First-principles data

PdCu2Zn8 intermetallic in Imm2, orthorhombic | r²SCAN | colour CIELAB (L*): 84 | colour CIELAB (a*): 0.00 | colour CIELAB (b*): 1 | colour CIELAB (C*): 1
sodium tungsten phosphide (Na6WP4) in P6_3mc, hexagonal | r²SCAN | static permittivity: 9.5
Sr3Bi2 in P-3m1 | HSE12s | volume: 40.9 Å³/atom
barium palladium arsenide (Ba3Pd2As2) in Immm, orthorhombic | r2SCAN+rVV10 | absorption of a small sphere in water (400 to 700 nm): 14 μm²/μm³ | absorption of a small sphere in water (700 to 1350 nm): 4.9 μm²/μm³
hexagonal La2O3 in P-3m1, N on O's site next to Zr on La's site | r²SCAN (remark: the host may rearrange around N_O–Zr_La(+5); N_O–Zr_La(+5) may not be converged) | metastable transition level above valence band (+5/+4): 0.76 eV
barium bismuth vanadium oxide (Ba2BiVO6) in Cmc2_1, orthorhombic | r²SCAN | electron Frohlich coupling: 4.28 | electron polaron binding: 190 meV | electron polaron mass: 4.0 m_e | hole Frohlich coupling: 9.91 | mean longitudinal polar phonon: 43 meV
cubic TiN(100) deposited on cubic KZnF3(100), coincidence cell 2 | r2SCAN+rVV10 (remark: this method failed a lab check: work of separation) | work of separation: 1.24 J/m²
nickel copper germanide (Ni9CuGe2) in P4/mmm, tetragonal | r²SCAN | net moment: 0.25 μB/atom
cubic ErMg(100)/tetragonal AlInAs2(001) [zincblende (100)] | r2SCAN+rVV10 with HSE06 band edges (remark: this method failed a lab check: a barrier's change between two metals on one substrate; 4f levels left out) | electron barrier: 0.58 eV | hole barrier: 0.82 eV
CoCuAl intermetallic in P4/nmm, tetragonal | r²SCAN | volume: 11.9 Å³/atom
potassium manganese protactinium oxide (KMnPaO5) in C2/c, monoclinic | r2SCAN+U | energy above hull: 189 meV/atom | density: 5.14 g/cm³ | formation energy with spin-orbit coupling: -2.691 eV/atom
mercury beryllium telluride (Hg2BeTe3) in P-3m1, trigonal | PBEsol | density of states within about 0.2 eV of the Fermi level: 0.489 states/eV per atom
magnesium aluminum boride (MgAlB4) in Immm, orthorhombic | PBEsol | volume: 8.8 Å³/atom
TlPTeO5 in P-1, at 300 K | r²SCAN | frequency below which heat is carried in 100 nm grains (50%): 81 cm-1 | frequency below which heat is carried in 100 nm grains (90%): 408 cm-1
magnesium iridium arsenide (MgIrAs) in Pnma, orthorhombic | r²SCAN | mean Bader charge (Mg): 1.65 e | mean Bader charge (Ir): -1.19 e | mean Bader charge (As): -0.47 e
Sr8Ag2Ga intermetallic in Cm, monoclinic | r²SCAN | site moments (Ga): 0.13 μB
RbOH in Cmc21 | r²SCAN | rms displacement along one axis at 0 K (Rb): 0.053 Å | rms displacement along one axis at 0 K (O): 0.082 Å | rms displacement along one axis at 0 K (H): 0.135 Å
copper gallium oxide (CuGa2O4) in I4_1/amd, tetragonal | r2SCAN+U | electrons per atom (filled shells, O 2p): 5.0 | band centre from the valence band top (filled shells, O 2p): -2.76 eV
Ba2AgSi3 in Fddd, interstitial H | HSE06 | transition level above valence band (+1/0): 0.16 eV | transition level below conduction band (+1/0): 0.01 eV
yttrium iron nickel silicide (YFeNiSi2) in I-4m2, tetragonal | r²SCAN | states at the Fermi level per eV per atom of its element (Y 4d): 0.59 | states at the Fermi level per eV per atom of its element (Fe 3d): 1.04 | states at the Fermi level per eV per atom of its element (Ni 3d): 0.45 | states at the Fermi level per eV per atom of its element (Si 3p): 0.21
chromium technetium fluoride (CrTcF6) in C2/m, monoclinic | r2SCAN+U | electron mass (along b): 0.72 m_e | electron mass (along c): 0.83 m_e
Sr2CaAg3 in P-3m1 | r²SCAN | field gradient Vzz (Ca): -0.15 ×10²¹ V/m² | field gradient's asymmetry (Ca): 0.00 | quadrupole coupling size (Ca): 0.150 MHz | highest NQR line (Ca): 0.032 MHz
Rb2CuAuIBr5 in Fmm2, orthorhombic | PET-OMat-S (machine-learned potential) (remark: doubtful: the cell and its end members may not have kept one structure) | energy of mixing from Rb2CuAuI6 and Rb2CuAuBr6 in the I4/mmm structure: -2.498 meV/atom
amorphous As39Ge30Se31 | r2SCAN+rVV10 (remark: a learned potential made the glass; its conductivities tend to be high) | Cahill-Pohl minimum thermal conductivity at 300 K: 0.36 W/(m K) | Cahill-Pohl minimum thermal conductivity at high temperature: 0.37 W/(m K) | longitudinal speed of sound: 2.83 km/s | transverse speed of sound: 1.56 km/s
Ba2CaCuCr2F14 in C2/c | r2SCAN+U | bulk over shear modulus: 2.02 | longitudinal sound speed: 4.70 km/s | transverse sound speed: 2.56 km/s | mean sound speed: 2.86 km/s | Debye temperature: 357 K | minimum lattice thermal conductivity: 0.96 W/(m K)
cobalt rhodium sulfide (Co4RhS8) in C2/m, monoclinic | r²SCAN | electrons per atom (filled shells, Co 3d): 7.6 | band centre from the Fermi level (filled shells, Co 3d): -1.91 eV | electrons per atom (filled shells, Rh 4d): 7.9 | band centre from the Fermi level (filled shells, Rh 4d): -3.02 eV | electrons per atom (filled shells, S 3p): 4.4 | band centre from the Fermi level (filled shells, S 3p): -3.90 eV
hexagonal AuSn(10-11)/hexagonal BN(0001), coincidence cell 2 | r2SCAN+rVV10 with HSE06 band edges (remark: this method failed a lab check: a barrier's change between two metals on one substrate) | electron barrier: 2.82 eV | hole barrier: 2.70 eV
zinc beryllium sulfide (ZnBe2S3) in Fdd2, orthorhombic, sulfur antisite on the zinc site | HSE06 (remark: further charges may be stable) | transition level above valence band (+2/+1): 0.20 eV | transition level below conduction band (+2/+1): 3.90 eV | transition level above valence band (+1/0): 0.83 eV | transition level below conduction band (+1/0): 3.27 eV | transition level above valence band (0/-2): 2.26 eV | transition level below conduction band (0/-2): 1.84 eV
Mn7SiO12 in I4_1/acd, tetragonal | r2SCAN+U | net moment: 1.45 μB/atom
Er2Mo2Si2C in C2/m, monoclinic | r²SCAN | shear modulus: 79 GPa | Young's modulus: 202 GPa
Y2TaCo2 intermetallic in Immm, orthorhombic, +3% (001) biaxial strain, out-of-plane dimension fixed | SOGGA | calculated band gap: 0.00 eV
Th6Mn23-type Zr6Fe23 in Fm-3m | r²SCAN | volume: 14.0 Å³/atom; vs experiment: volume 13.77 Å³/atom (diffraction)